Simulation summary

Calculations on ZrTi2Pt2NiGe3 (P1) (P1 order with 50% unlike pairs) with r2SCAN+rVV10 (remark: doubtful: it includes the strain energy of another functional's geometry) yield a total energy with respect to the Cm-ordered phase of -2.562 meV per atom. Calculations on NiAs-type MgO (P6_3/mmc) with r2SCAN+U yield a volume per atom of 9 Å³/atom. When MgO (Fm-3m) is measured, the volume is 9.35 Å³/atom (300 K, diffraction). With r2SCAN+U, we obtain for ScCr2VO6 (R3) a mean Sc on-site force constant of 257 N/m, a mean Cr on-site force constant of 342 N/m, a mean V on-site force constant of 281 N/m and a mean O on-site force constant of 220 N/m. Calculations on Nb4GeSiC2 (P-6m2) with r²SCAN yield a shear modulus of elasticity of 111 GPa, a Young's modulus of 284 GPa, a Poisson coefficient of 0.27, a ρ_calc of 7.28 g cm⁻³, a bulk modulus of 210 GPa and a universal anisotropy index (5G_V/G_R + K_V/K_R − 6) of 0.98. With MACE-MPA-0+D3(BJ) (machine-learned potential), we obtain for CH3SiNO (Pnma) (at 6 GPa) a volume per atom of 10 Å³/atom. With r2SCAN+rVV10, we obtain for Bi(NO3)(SeO3) (C2/c) a mean Bi Bader volume of 17.3 Å3, a mean N Bader volume of 5.3 Å3, a mean Se Bader volume of 15.4 Å3 and a mean O Bader volume of 13.8 Å3. With r²SCAN, we obtain for BaSr2MgTe4 (Imma) a heat of formation of -1.7 eV/atom. Calculations on Y3Mn3S8 (R-3m) with r²SCAN yield a Drude plasma frequency of 1.12 eV, a r.m.s. Fermi speed of 2.43 ×10⁵ m/s, a bulk resistivity × electron mean free path of 102 ×10⁻¹⁶ Ω m², a minimum unscreened plasma frequency of 0.85 eV, a maximum plasma energy ħω_p of 1.23 eV and a best-axis ρλ of 87.6 ×10⁻¹⁶ Ω m². With r²SCAN, we obtain for CoNi3Pd4 (R3m) (on the lattice of CoNi3Cu4) an average DOS within approximately ±0.2 eV of the Fermi level of 0.881 states/eV per atom, a spin polarization ratio near the Fermi energy of -65.31 % and a max. atomic spin moment m_s of 1.988 μB. With r²SCAN, we obtain for MgPd4Al3 (P4/mmm) a bulk modulus B_0 of 150 GPa. With GGA-PBEsol, we obtain for In2SbAlAs4 (R3m) a minimum optical phonon frequency ω_min at the Γ point (imaginary modes negative) of 38.54 cm⁻¹. Calculations on Ra2ScReO6 (Fm-3m) with r²SCAN yield an optical reflectivity R at 450 nm of 18 %, an optical reflectivity R at 550 nm of 12 %, an optical reflectivity R at 633 nm of 8 % and an optical reflectivity R at 650 nm of 7 %. With r²SCAN, we obtain for BaIrPd2Ga4 (R-3m) a calculated energy gap of 0.0 eV. Calculations on PtSc6O12 (R-3) (T = 300 K) with r²SCAN yield a phonon frequency below which 50% of the heat is carried of 64 cm⁻¹ and a phonon frequency below which 90% of the heat is carried of 239 cm⁻¹. With r2SCAN+rVV10, we obtain for I41/a BaWO4(101) on P21 HfZrO4(001) [ferroelectric hafnia (100)] a work of separation (WoS) of 0.697 J/m^2, a shortest film–substrate distance of 2.16 Å and an interfacial dipole of -2.51 eV. Calculations on YVO4 (I41/amd) with vdW-DF3-opt2 (remark: without LO-TO splitting) yield a top zone-centre optical mode of 887 cm⁻¹. As measured, it has a highest zone-centre phonon of 891 cm⁻¹ (powder, FT-Raman). With optB88-vdW, we obtain for KLaRu2O6 (C2/m) a magnetic moment per atom of 0.4 μ_B/atom. With r²SCAN, we obtain for ZrCoNiSi2 (I-4m2) a shear modulus of elasticity of 104 GPa, a Young's modulus of 263 GPa, a Poisson coefficient of 0.26, a ρ_calc of 6.49 g cm⁻³, a bulk modulus of 180 GPa and a universal anisotropy index (5G_V/G_R + K_V/K_R − 6) of 0.11. With r2SCAN + spin-orbit coupling, we obtain for C12H10MnN2O6 (C2/c) a MAE per unit volume of 0.032 MJ/m³ and a magnetocrystalline energy of 0.056 meV per magnetic atom. Calculations on Ga3PBiSb (P3m1) with GGA-PBEsol yield a heat of formation of -0.1 eV/atom. Calculations on Ca3MgO4 (P4/mmm) with r2SCAN shifted to the HSE06 gap yield a RI at 589 nm (polarization ⊥ c) of 1.83 and an index of refraction for c-polarized light (589 nm) of 1.82. Calculations on Ca4YAu5 (P4/mmm) with r²SCAN yield a CIE 1976 lightness of 72, an a* coordinate in CIELAB color space of 22, a b* coordinate in CIELAB colour space of 4 and a chroma C* of 22. Calculations on Ga3Bi (P63/mmc) with r²SCAN yield an occupation n_4s per Ga atom of 1.3, an occupied Ga 4s band center relative to the Fermi level of -5.44 eV, an occupation n_4p per Ga atom of 1.8, an occupation n_6s per Bi atom of 1.7, an occupied Bi 6s band center relative to the Fermi level of -10.58 eV and an occupation n_6p per Bi atom of 2.9. Calculations on YCd3 (Cmcm) with r²SCAN yield a maximum phonon energy of 20 meV. Calculations on MnP2O6 (C2/c) with r2SCAN+U yield a hole eff. mass (3° from c) of 27 m_0 and a hole effective mass along [010] of 46 m_0. With r²SCAN, we obtain for Ag3Mg4F12 (Im-3) a vibrational free energy F_vib at T = 50 K of 48 meV per atom, a vibrational free energy F_vib at T = 100 K of 45 meV per atom, a vibrational free energy F_vib at T = 200 K of 32 meV per atom, a vibrational free energy F_vib at T = 298 K of 10 meV per atom, a vibrational free energy F_vib at T = 600 K of -98 meV per atom and a vibrational free energy F_vib at T = 1000 K of -298 meV per atom. Calculations on Rb2K3InI6 (C2/m) with r2SCAN+rVV10 yield a m_e*[010] of 0.33 m_0, an electron effective mass along c of 1.1 m_0 and a conduction-band effective mass along the bc-plane normal of 43 m_0. Calculations on GeAsSe (Pnna) (+0.75% axial strain in the [010] direction) with r2SCAN+D3(BJ) (remark: without LO-TO splitting) yield a top zone-centre optical mode of 323 cm⁻¹. Calculations on Ca3Cu2Zn9 (Immm) with r²SCAN yield a heat of formation of -0.2 eV/atom. With r2SCAN+U, we obtain for Ca2MnTaO6 (P2_1/m) a mean Ca on-site force constant of 123 N/m, a mean Mn on-site force constant of 273 N/m, a mean Ta on-site force constant of 515 N/m and a mean O on-site force constant of 195 N/m. Calculations on Hf3ZnAl3 (C2/m) with r²SCAN yield an average Hf Bader charge of 0.97 e, an average Zn Bader charge of -1.60 e and an average Al Bader charge of -0.44 e. With r2SCAN with HSE06 band edges, we obtain for F substituting for O in CaWO4 (I4_1/a) (at the chemical potential limit most favorable to the defect) (remark: further charges may be stable) an E_f(q = +1, E_F = E_VBM) of -2.44 eV and an E_f(q = 0, E_F = E_VBM) of 1.70 eV.